Computed values

[PBEsol] Al1 O6 Sr2 Ta1 (space group P4/mmm, No. 123) (remark: without LO-TO splitting): highest phonon wavenumber at q = 0 (without LO–TO splitting) = 776 cm-1
[r2SCAN] Mg1 O1 (space group Ibam, No. 72) (remark: without LO-TO splitting): highest phonon wavenumber at q = 0 (without LO–TO splitting) = 682 cm-1 [measured: Mg1 O1 (rocksalt, Fm-3m): highest zone-centre phonon = 396 cm⁻¹ (single crystal, 300 K, infrared spectroscopic ellipsometry)]
[r2SCAN] ordered Mg0.2Cd0.8Se (space group R3m, No. 160), under biaxial strain of +2.4% in the (0001) plane (remark: without LO-TO splitting): highest phonon wavenumber at q = 0 (without LO–TO splitting) = 293 cm-1
[HSE06] CuMn2InTe4 (space group I-42m) (remark: without LO-TO splitting): highest phonon wavenumber at q = 0 (without LO–TO splitting) = 191 cm-1